Computed values

formula & space group & case & theory & mean atomic volume [Å^3/atom] & experiment \\
\hline
Sr$_6$Sn$_2$O & P2$_1$/c, monoclinic & - & r²SCAN & 32.8 & - \\
SrMn$_2$F$_6$ & P$\bar{3}$1m, trigonal & - & HSE & 15.4 & - \\
Sc$_3$ZrPt$_2$ & P4/mmm, tetragonal & - & SOGGA11 & 20.2 & - \\
HfAu$_4$Zn & C2/m, monoclinic & - & HISS & 17.4 & - \\
Y$_2$LuAlS$_6$ & R3, rhombohedral & - & r2SCAN+D3(BJ) & 22.3 & - \\
Au8Sn2Ge & C2/m & - & r²SCAN & 20.6 & - \\
HfSbS$_4$ & C2/m, monoclinic & - & r2SCAN+rVV10 & 23.2 & - \\
SrAg$_3$Au$_9$ & C2/m, monoclinic & - & r²SCAN & 19.3 & - \\
Y$_4$TaN$_5$ & I4, tetragonal & - & r²SCAN & 13.7 & - \\
Hf$_2$S (dihafnium sulfide) & P6$_3$/mmc, hexagonal & ε$_{biax}$ = -0.75% in the (0001) plane & rev-vdW-DF2 & 19.0 & - \\
C$_5$H$_3$Ag$_2$N$_2$O$_5$V & P$\bar{1}$, triclinic & - & r2SCAN+rVV10 & 10.9 & - \\
SiC (silicon carbide) & P3m1, trigonal & - & r2SCAN+rVV10 & 10.6 & SiC (R3m): volume 10.36 Å³/atom (diffraction) \\
FeSi$_3$ & Imma, orthorhombic & - & r²SCAN & 13.3 & - \\
K$_8$AuI$_4$Br$_3$ & R$\bar{3}$m, rhombohedral & - & r2SCAN+rVV10 & 38.9 & - \\
Cr$_2$PdAu$_6$ & C2/m, monoclinic & - & r²SCAN & 16.7 & - \\
TlPaO$_4$ & I4$_1$/a, tetragonal & - & r²SCAN & 13.5 & - \\
Cd4GeSTe4 & I4mm & - & SevenNet-0 (machine-learned potential) & 29.0 & - \\
Cs$_2$RbHfOF$_5$ & I4mm, tetragonal & - & r²SCAN & 21.2 & - \\
K3GaH2F4 & C2/m & - & r2SCAN+rVV10 & 15.4 & - \\
Fe$_5$Ge$_6$Te$_6$ & P$\bar{3}$m1, trigonal & - & r²SCAN & 22.9 & - \\
In$_7$AlAs$_8$ & F$\bar{4}$3m, cubic & - & r2SCAN+rVV10 & 27.4 & - \\
LaY$_3$Co$_2$In$_2$ & Cm, monoclinic & - & r²SCAN & 24.6 & - \\
ZrPt$_6$Cu & P4/mmm, tetragonal & - & r²SCAN & 15.3 & - \\
MgZnSe$_2$ & R3m, rhombohedral & ε$_{biax}$ = -2.4% in the (0001) plane & PBEsol+U & 23.1 & - \\